Computed values

Formula & Space group & Case & Theory & Remark & Result & experiment \\
\hline
Sc$_2$InGaN$_4$ & Ima2, No. 46 & - & PET-MAD-S 1.6+D3(BJ) (machine-learned potential) & - & cell volume per atom 13.8 Å^3/atom & - \\
hexagonal CdSe & - & under biaxial strain of -1% in the (10$\bar{1}$0) plane & HSEsol & - & minimum optical phonon frequency ω$_{min}$ at the Γ point (imaginary modes negative) 34.30 1/cm & - \\
Ta2WCN2 & P3m1 & - & DFT (r2SCAN) & - & D(E) averaged from about 0.4 eV below to about 0.4 eV above E$_F$ 0.101 states/eV per atom & - \\
Sn$_3$GeSi$_6$ & R3m, No. 160 & - & HISS & - & cell volume per atom 24.1 Å^3/atom & - \\
Li$_5$Pd$_6$Ge & Cmmm, No. 65 & - & DFT (r2SCAN) & - & electronic DOS at the Fermi energy 0.21 per eV per atom & - \\
TaRh2 & Pnma & at 600 K & DFT (r2SCAN) & metallic, and in good metals electrons carry most of the heat; the lattice part leaves out scattering by electrons, so may be too high & κ$_{lat}$ (a axis) 2.5 W/m-K; lattice contribution to the b-axis thermal conductivity 1.6 W/m-K; c-axis lattice thermal conductivity 2.0 W/m-K & - \\
zinc blende InN & - & nonmagnetic calculation & r2SCAN+rVV10 & - & cell volume per atom 15.5 Å^3/atom & InN (P63mc): volume = 15.39 Å³/atom (diffraction) \\
RbTlHgS$_2$ & P2/c, No. 13 & - & DFT (PBEsol) & - & ΔH$_f$ -0.53 eV/atom & - \\
SrMg$_4$Au (100) & Pmma, No. 51 & top layer half a layer of Mg, then Mg and Mg and, on the other side, top layer half a layer of Mg, then SrMgAu & DFT (r2SCAN) & - & average surface energy 0.83 J/m2; half the trace of the mean surface stress tensor (tensile positive) 0.3 N/m & - \\
cubic BAs & F$\bar{4}$3m, No. 216 & defect pair of an interstitial H atom and a B monovacancy ($\mathrm{H_{i}}$–$\mathrm{V_{B}}$) & hybrid DFT (HSE06) & - & binding energy E$_b$ for Fermi level at the valence band maximum (positive if bound) 1.98 eV; binding energy E$_b$ for Fermi level in the middle of the gap (positive if bound) 2.72 eV; binding energy E$_b$ for Fermi level at the conduction band minimum (positive if bound) 1.63 eV; binding energy E$_b$ for neutral defects (positive if bound) 2.61 eV & - \\
CsTlF3 & Fm-3m & - & hybrid DFT (HSE06) & - & calculated E$_g$^dir 3.90 eV; calculated band-gap energy (incl. SOC) 3.30 eV; calculated smallest direct gap including spin–orbit coupling (SOC) 3.89 eV & - \\
Mg2LaTaO6 & R-3 & at 10 GPa & rMS-RPBEl & - & optical absorption threshold at 10 per micron 4.779 eV; reflectivity at 589 nm 12.84 %; refractive index at 589 nm 2.116; extinction coefficient at 589 nm 0.000; refractive index at 193 nm 2.153; extinction coefficient at 193 nm 0.968 & - \\
MgSiO$_3$ orthopyroxene & - & - & hybrid DFT (HSE06) & - & calculated VBM–CBM gap 6.77 eV & band gap = 8.8 eV (enstatite, 300 K, normal-incidence specular reflectance) \\
Pm-3m LaZn(100) on R-3m CuGaO2(01-12) & - & - & r2SCAN+rVV10 & - & minimum distance across the interface d$_{min}$ 2.12 Å; dipole-induced potential shift at the interface -1.15 eV & - \\
Nb5W & Cmmm & - & DFT (r2SCAN) & - & interband ε$_2$ at 3 eV 20; interband ε$_2$ at 5 eV 25 & - \\
MgIn2P2 & P63/mmc & (10-10) surface, 6.8 Å film & DFT (PBEsol) & - & D(E) averaged from about 0.2 eV below to about 0.2 eV above E$_F$ 0.803 states/eV per atom & - \\